MgSe$_2$Te$_3$Zn$_4$ (R3m, no. 160), -1% uniaxial strain along [1-100] / GGA-PBEsol / lowest optical-branch frequency at the BZ center (negative for an imaginary mode): 25.63 1/cm
ClKO$_3$ phase I / HSE / a-axis length: 4.665 Å / unit cell dimension b: 5.663 Å / cell length c: 7.218 Å / density ρ: 2.266 g/cm³ / mean distance to the closest neighbouring atom: 1.745 Å / β angle of the conventional unit cell: 109.6 degrees; vs measured: a = 4.657, b = 5.591, c = 7.099 Å (single crystal, single-crystal X-ray diffraction, on the paper's own axes), density 2.338 g/cm³ (monoclinic, 293 K)
scheelite LuNbO$_4$ (I4$_1$/a, no. 88), interstitial H, in the growth that favours it most / r2SCAN with HSE06 band edges / formation energy (E$_F$ = E$_g$/2): 0.91 eV
Rh$_2$SbY$_5$ (I4/mcm, no. 140) / r²SCAN / Sb 5p orbital occupancy per atom: 3.9 / Sb 5p-band center vs. E$_F$ (occupied states): -3.15 eV
Ga$_{12}$Lu$_4$Pd (Im$\bar{3}$m, no. 229) / r²SCAN / ħω_max: 27 meV
Fm$\bar{3}$m Al(111)/P$\bar{3}$m1 CaCd$_2$P$_2$(0001) stack / r2SCAN+rVV10 (remark: this method failed a lab check: work of separation) / work of separation (WoS): 0.957 J/m²
InN$_6$ScW$_2$ (Pm, no. 6), -3% biaxial strain in the (100) plane / HSEsol (remark: without LO-TO splitting) / highest-frequency Γ mode without LO–TO splitting: 1032 1/cm
Hf$_2$PtS$_2$Se$_4$ (P3m1, no. 156) / r2SCAN+rVV10 (remark: without LO-TO splitting) / highest-frequency Γ mode without LO–TO splitting: 321 1/cm
Ag$_2$La$_3$Mg (P4/mmm, no. 123) / r²SCAN (remark: metallic, and in good metals electrons carry most of the heat) / ratio of bulk modulus to shear modulus: 2.57 / longitudinal sound velocity: 3.34 km/s / transverse acoustic velocity: 1.69 km/s / mean sound velocity v$_m$: 1.90 km/s / Debye temperature (Θ$_D$): 184 K / minimum lattice thermal conductivity κ$_{min}$: 0.40 W/m-K
AuNdSn (P6$_3$mc, no. 186) / r²SCAN / Bader partial charge averaged over Nd sites: 1.56 e / Bader partial charge averaged over Au sites: -1.25 e / Bader partial charge averaged over Sn sites: -0.30 e
ScIr2 on AlSb(001) / r2SCAN with HSE06 band edges (remark: this method failed its lab check) / Schottky barrier to the conduction band: 0.84 eV / Schottky barrier to the valence band: 0.73 eV
Hg$_3$(SO$_4$)$_2$(OH)$_2$·H$_2$O (C2/c, no. 15) / r2SCAN+rVV10 / hole DOS mass m$_{dh}$: 5.7 m0 / effective density of states in the valence band at 300 K: 3.5e+20 per cm³ / valence-band separation E$_{v1}$ − E$_{v2}$: 0.00 eV
AgAsMgO$_4$ (I$\bar{4}$, no. 82), Ag-on-Mg antisite / r2SCAN with HSE06 band edges (remark: further charges may be stable) / no-phonon line energy for electron trapping by the defect in charge state 0: 1.27 eV / lattice relaxation energy for electron capture by the 0 charge state: 0.91 eV / mean phonon energy ħω for electron capture at q = 0: 55 meV / classical barrier height E$_b$ for radiationless electron capture at defect charge 0: 0.04 eV
Au$_{10}$MgSr (Pmmm, no. 47) / r²SCAN / formation enthalpy: -0.31 eV per atom
TlAuUSe3 (Cmcm) / r2SCAN+rVV10 / total magnetic moment per atom: 0.33 Bohr magnetons per atom
BaNi2Si2O7 (I4/mmm) / GGA-PBEsol (remark: not the ground state) / N(E) within ~0.4 eV of E$_F$: 0.310 states/eV per atom / spin polarization ratio near the Fermi energy: -2.16 % / maximum local spin moment: 1.543 μB